Sc2PtZn2 (Cmmm, orthorhombic)
functional: DFT-r2SCAN
reflectivity at 450 nm: 38 %
reflectivity at 550 nm: 49 %
reflectivity at 633 nm: 57 %
reflectivity at 650 nm: 59 %

Ca2PO3N (Pnma, orthorhombic), holes
functional: HSE06+SOC
900 K Seebeck coefficient when doped to 1e+18 carriers per cubic centimeter: 724 uV/K
900 K Seebeck coefficient when doped to 1e+19 carriers per cubic centimeter: 526 uV/K
900 K Seebeck coefficient when doped to 1e+20 carriers per cubic centimeter: 330 uV/K
900 K Seebeck coefficient when doped to 1e+21 carriers per cubic centimeter: 149 uV/K

Rh5AgSn2 (P4/mmm, tetragonal)
functional: DFT-r2SCAN
mass density: 11.47 g/cm³
energy relative to the most stable decomposition products: 74 meV atom⁻¹
cohesive energy per atom: 4.79 eV per atom
D(EF): 0.79 per eV per atom

Ca2Pt2In (C2/c, monoclinic)
functional: DFT-r2SCAN
plasma frequency: 2.77 eV
√⟨v_F²⟩: 4.56 ×10⁵ m/s
product of resistivity and mean free path: 33.0 ×10⁻¹⁶ Ω m²
smallest intraband plasma frequency: 2.38 eV
maximum plasma frequency: 3.35 eV
product of resistivity and electron mean free path along the most favourable axis: 26.9 ×10⁻¹⁶ Ω m²

Mg8PtGa2 (C2/m, monoclinic)
functional: DFT-r2SCAN
unscreened Drude plasma energy: 5.02 eV
lowest unscreened intraband plasma energy over electric-field directions: 4.49 eV
lowest-energy plasmon: 12.50 eV
Q_LSP (−ε′/ε″) at 633 nm: 0.48
absorptance averaged over the solar spectrum in the opaque limit: 29 %
luminous transmittance T_lum for a 10 nm thin film: 14 %

Hg2AsCl2 (C2/m, monoclinic)
functional: r²SCAN+rVV10
energy above hull (E_hull): 0.0 meV atom⁻¹
cohesive energy per atom: 2.03 eV per atom
mass density: 7.18 g/cm³
spin-orbit-corrected formation energy per atom: -0.597 eV per atom

Mg2PtNpO8 (Cmmm, orthorhombic)
functional: DFT-r2SCAN
electric field gradient (EFG) Vzz at magnesium nuclei: 0.34 ×10²¹ V/m²
ηQ(Mg): 0.54
absolute value of eQV_zz/h at the magnesium nucleus: 1.64 MHz
highest NQR transition frequency for Mg: 0.468 MHz

Cs3Tm(PO4)2 (P-3m1)
functional: r²SCAN shifted to the HSE06 gap
static refractive index n(0): 1.68
ε_inf: 2.82
index of refraction at 589 nm: 1.70
long-wavelength refractive-index anisotropy: 0.027
birefringence value (Δn) at λ = 589 nm: 0.028
Abbe number (νd): 65

BaPb5S6 (C2/m, monoclinic)
functional: r²SCAN+rVV10
highest phonon frequency ω_max: 255 cm⁻¹
highest zone-center longitudinal optical phonon frequency: 251 cm⁻¹
mean phonon frequency: 115 cm⁻¹
Debye temperature from the first moment of the phonon density of states: 221 K
largest gap in the vibrational density of states (VDOS): 0 cm⁻¹
energy of zero-point lattice vibrations: 21.5 meV atom⁻¹

Li3SmSb2 (P-3m1), interstitial Li
functional: DFT-HSE06
remark: 4f levels left out
trap level Et − Ev (+1/0): 0.07 eV
trap depth Ec − Et (+1/0): 0.00 eV

CuMnSnSe4 (Imma, orthorhombic)
functional: DFT-r2SCAN
DOS within ~0.4 eV of EF: 0.301 states/eV per atom
spin polarisation of the electronic states near the Fermi level: 67.33 %
largest local spin magnetic moment μ_spin: 4.103 μ_B

Sr2MnFeO6 (Fm-3m)
functional: DFT-r2SCAN
mean combined spin moment of each Mn atom and the polarization it induces: 3.25 μ_B
mean combined spin moment of each Fe atom and the polarization it induces: 3.77 μ_B

C12H7N2O7Pr (Cc, monoclinic)
functional: r²SCAN+rVV10
compression modulus: 36 GPa

Fe5Ir3 (Cmmm, orthorhombic), (1 1 0) surface plane
functional: r²SCAN+rVV10
specific surface energy: 3.03 J/m²

TlUH2Br8 (P-1)
functional: r²SCAN+rVV10
shortest H–Br bond length: 1.45 angstrom
shortest U–Br bond length: 2.65 angstrom
shortest Tl–Br bond length: 3.26 angstrom

ZrTiTe4 (C2/m, monoclinic), at 1 GPa
functional: r²SCAN+D3(BJ)
lowest ω_opt(Γ) (< 0 if imaginary): 64.59 cm⁻¹

PbSnMgTe3 (C2/c), C2 order with 71% unlike pairs
functional: AK13
remark: doubtful: a label or description may not fit the structure that was computed
median energy of optical transitions: 2.587 eV

Nb2Ni3Zn (Fmmm, orthorhombic)
functional: DFT-r2SCAN
imaginary dielectric function ε2 (interband only) at 0.5 eV: 75
imaginary dielectric function ε2 (interband only) at 0.75 eV: 41
imaginary dielectric function ε2 (interband only) at 1 eV: 30
imaginary dielectric function ε2 (interband only) at 1.25 eV: 29
imaginary dielectric function ε2 (interband only) at 1.5 eV: 32
imaginary dielectric function ε2 (interband only) at 2 eV: 27

hafnium zirconate (I4_1md, tetragonal), free carriers (electrons)
functional: HSE06+SOC
300 K Seebeck coefficient when doped to 1e+18 carriers per cubic centimeter: -685 uV/K
300 K Seebeck coefficient when doped to 1e+19 carriers per cubic centimeter: -488 uV/K
300 K Seebeck coefficient when doped to 1e+20 carriers per cubic centimeter: -296 uV/K
300 K Seebeck coefficient when doped to 1e+21 carriers per cubic centimeter: -130 uV/K

Al2Ga3P2As3 (Cm, monoclinic)
functional: DFT-PBEsol
reciprocal of the direction-averaged inverse hole effective mass: 0.318 m_e
mixing enthalpy with respect to Imm2 Al5P2As3 and Imm2 Ga5P2As3: 1.683 meV atom⁻¹

Hg4ZnS3Se2 (R3m, rhombohedral)
functional: DFT-r2SCAN
lowest ω_opt(Γ) (< 0 if imaginary): 15.63 cm⁻¹

zirconium oxide (C2/m, monoclinic)
functional: DFT-HSE06
calculated smallest direct band-gap energy Eg,dir: 6.10 eV
bandgap calculated with spin–orbit coupling (SOC): 5.67 eV
experiment: ZrO2 (monoclinic, P21/c): smallest direct gap = 5.3 eV (electron energy loss spectroscopy); ZrO2 (phase not stated): band gap = 5.8 eV

MgNbVO6 (Cm, monoclinic)
functional: B3PW91
calculated VBM–CBM gap: 4.44 eV

Li5CrCl8 (Cmmm)
functional: r²SCAN+U and HSE06
εs: 8.2